DFT results

formula; space group; system; theory; remark; result; expt.
tetragonal Na5LaW4O16; I41/a; Hg_Na (6-fold site), substitution level 1/10; HSEsol; -; "calculated largest eigenvalue gap in the neighborhood of the Fermi level 2.973 eV; calculated HOMO-LUMO energy gap ΔE_HL 1.245 eV; total spin moment per cell 1 Bohr magnetons; max. atomic spin moment m_s 0.292 Bohr magnetons"; -
monoclinic H6AlO4I; C2/c; Se_I, substitution level 1/4; HSE06 hybrid DFT; -; "calculated largest eigenvalue gap in the neighborhood of the Fermi level 2.849 eV; calculated HOMO-LUMO energy gap ΔE_HL 1.774 eV; total spin moment per cell 1 Bohr magnetons; max. atomic spin moment m_s 0.567 Bohr magnetons"; -
BeCd2HgTe4; Pmm2; neutral Te vacancy (next to 1 Be), 32-atom cell; r2SCAN meta-GGA; -; "calculated largest eigenvalue gap in the neighborhood of the Fermi level 1.269 eV; calculated HOMO-LUMO energy gap ΔE_HL 1.269 eV"; -
rhombohedral LaAlO3; R-3c; Zn_Al, substitution level 1/14; PBE0; doubtful: the run may have ended in a false, metastable or unconverged electronic or spin state; "calculated largest eigenvalue gap in the neighborhood of the Fermi level 5.275 eV; calculated HOMO-LUMO energy gap ΔE_HL 0.000 eV"; undoped LaAlO3 (R-3c): band gap 5.6 eV (single crystal, optical measurement)
tetragonal CdZn2SSe2; I-4m2; -; HSE06 hybrid DFT; -; "calculated largest eigenvalue gap in the neighborhood of the Fermi level 2.141 eV; calculated HOMO-LUMO energy gap ΔE_HL 2.141 eV"; -
chalcopyrite AgInS2; I-42d; -; SCAN; -; "calculated largest eigenvalue gap in the neighborhood of the Fermi level 0.736 eV; calculated HOMO-LUMO energy gap ΔE_HL 0.736 eV"; band gap 1.86 eV (300 K, polarized electroreflectance)
MgCd7Se6Te2; C2; Cl substituting for Se (site 2 of 3), 1 in 18; HSE06 hybrid DFT; -; "calculated largest eigenvalue gap in the neighborhood of the Fermi level 1.395 eV; calculated HOMO-LUMO energy gap ΔE_HL 0.000 eV"; -
orthorhombic Ga2AlP2As; Pmm2; Si_Al (next to 2 As and 2 P), substitution level 1/4; WC; -; "calculated largest eigenvalue gap in the neighborhood of the Fermi level 1.069 eV; calculated HOMO-LUMO energy gap ΔE_HL 0.000 eV"; -
rhombohedral CdCoC2O6; R-3; Cd_Co^{0}, cell size N_atoms = 40; LC-ωPBE; doubtful; calculated largest eigenvalue gap in the neighborhood of the Fermi level 10.07 eV; -
trigonal Zr2SnS6; P-3m1; -; B3PW91; -; "calculated largest eigenvalue gap in the neighborhood of the Fermi level 2.095 eV; calculated HOMO-LUMO energy gap ΔE_HL 2.095 eV"; -
YSc2Al3N6; P-3m1; Hf substituting for Sc, 1 in 8; HSE06 hybrid DFT; -; "calculated largest eigenvalue gap in the neighborhood of the Fermi level 0.679 eV; calculated HOMO-LUMO energy gap ΔE_HL 0.000 eV"; -
tetragonal Cs2ThBr5I; I4mm; H_i^{0}, cell size N_atoms = 36; HSE06 hybrid DFT; -; "calculated largest eigenvalue gap in the neighborhood of the Fermi level 4.212 eV; calculated HOMO-LUMO energy gap ΔE_HL 4.212 eV; total spin moment per cell 1 Bohr magnetons"; -
monoclinic TiSn3S6Se2; C2; -; RS-DDH; -; "calculated largest eigenvalue gap in the neighborhood of the Fermi level 0.906 eV; calculated HOMO-LUMO energy gap ΔE_HL 0.906 eV"; -
BaSi2; Pnma; -; DFT-LDA; -; "calculated largest eigenvalue gap in the neighborhood of the Fermi level 0.614 eV; calculated HOMO-LUMO energy gap ΔE_HL 0.614 eV"; band gap 1.3 eV
monoclinic Mg2Zn3S4Te; Cm; -; HISS; -; "calculated largest eigenvalue gap in the neighborhood of the Fermi level 1.506 eV; calculated HOMO-LUMO energy gap ΔE_HL 1.506 eV"; -
tetragonal InGaAl2P4; I-42m; -; DFT-LDA; -; "calculated largest eigenvalue gap in the neighborhood of the Fermi level 1.529 eV; calculated HOMO-LUMO energy gap ΔE_HL 1.529 eV"; -
tetragonal CuInCl4; I-4; -; HSE06 hybrid DFT; -; "calculated largest eigenvalue gap in the neighborhood of the Fermi level 2.932 eV; calculated HOMO-LUMO energy gap ΔE_HL 2.932 eV"; -
Co3Se4O10Cl2; C2/m; -; CAM-B3LYP; doubtful: the cell isn't fully relaxed; "calculated largest eigenvalue gap in the neighborhood of the Fermi level 7.657 eV; calculated HOMO-LUMO energy gap ΔE_HL 7.657 eV; max. atomic spin moment m_s 2.712 Bohr magnetons"; -
monoclinic HfSn3O8; Cm; V_O^{0} (site 6 of 8), cell size N_atoms = 36; HSE06 hybrid DFT; -; "calculated largest eigenvalue gap in the neighborhood of the Fermi level 2.466 eV; calculated HOMO-LUMO energy gap ΔE_HL 2.466 eV"; -
FeKO2; No. 122; Rb at the K position, 1/8 substitution; HISS; -; "calculated largest eigenvalue gap in the neighborhood of the Fermi level 5.569 eV; calculated HOMO-LUMO energy gap ΔE_HL 5.569 eV; total spin moment per cell 0.000 Bohr magnetons; max. atomic spin moment m_s 3.956 Bohr magnetons"; -
monoclinic YAgSnTe3; P21/m; -; HSE06 hybrid DFT; -; "calculated largest eigenvalue gap in the neighborhood of the Fermi level 1.370 eV; calculated HOMO-LUMO energy gap ΔE_HL 1.370 eV"; -
rhombohedral InGa6Sb7; R3m; -; HSE06 hybrid DFT; -; "calculated largest eigenvalue gap in the neighborhood of the Fermi level 0.431 eV; calculated HOMO-LUMO energy gap ΔE_HL 0.431 eV"; -
cubic Cr4CoGaS8; F-43m; P_S (next to 1 Co and 3 Cr), substitution level 1/32; HSE06 hybrid DFT; -; "calculated largest eigenvalue gap in the neighborhood of the Fermi level 0.254 eV; calculated HOMO-LUMO energy gap ΔE_HL 0.157 eV; total spin moment per cell 57 Bohr magnetons; max. atomic spin moment m_s 3.042 Bohr magnetons"; -
2H-WS2; P63/mmc; Ru substituting for W, 1 in 8; SCAN; doubtful: the moment doesn't fit the electron count, so bands are partly filled on this k-mesh; "calculated largest eigenvalue gap in the neighborhood of the Fermi level 0.352 eV; calculated HOMO-LUMO energy gap ΔE_HL 0.000 eV"; undoped WS2 (2H, P63/mmc): band gap 1.4 eV (bulk, indirect)
InAl4Sb5; I-4m2; -; vdW-DF-C09; -; "calculated largest eigenvalue gap in the neighborhood of the Fermi level 1.062 eV; calculated HOMO-LUMO energy gap ΔE_HL 1.062 eV"; -
La2OSeF2; R-3m; -; HSE06 hybrid DFT; -; "calculated largest eigenvalue gap in the neighborhood of the Fermi level 3.790 eV; calculated HOMO-LUMO energy gap ΔE_HL 3.790 eV"; -
pyrite-type GeN2; Pa-3; -; GLLB-SC; -; "calculated largest eigenvalue gap in the neighborhood of the Fermi level 3.653 eV; calculated HOMO-LUMO energy gap ΔE_HL 3.653 eV"; -
orthorhombic CdHg2S3; Cmc21; -; HSE06 hybrid DFT; -; "calculated largest eigenvalue gap in the neighborhood of the Fermi level 1.007 eV; calculated HOMO-LUMO energy gap ΔE_HL 1.007 eV"; -
orthorhombic AgPS; Pnma; -; HSE06 hybrid DFT; -; "calculated largest eigenvalue gap in the neighborhood of the Fermi level 0.951 eV; calculated HOMO-LUMO energy gap ΔE_HL 0.951 eV"; -
trigonal Cs2SnCl6; P-3m1; Cs_i^{0}, cell size N_atoms = 27; HISS; -; "calculated largest eigenvalue gap in the neighborhood of the Fermi level 2.803 eV; calculated HOMO-LUMO energy gap ΔE_HL 1.105 eV; total spin moment per cell 1 Bohr magnetons; max. atomic spin moment m_s 0.305 Bohr magnetons"; undoped Cs2SnCl6 (Fm-3m): optical gap 4.89 eV (powder, diffuse reflectance)
delafossite ScCuO2; R-3m; -; revPBE0; -; "calculated largest eigenvalue gap in the neighborhood of the Fermi level 4.380 eV; calculated HOMO-LUMO energy gap ΔE_HL 4.380 eV"; optical gap 3.88 eV (3-layer polytype, powder, UV-vis absorption spectra)
MgZn2S3; I-4m2; neutral S vacancy (next to 4 Zn), 30-atom cell; DFT-LDA; -; "calculated largest eigenvalue gap in the neighborhood of the Fermi level 2.315 eV; calculated HOMO-LUMO energy gap ΔE_HL 2.315 eV"; -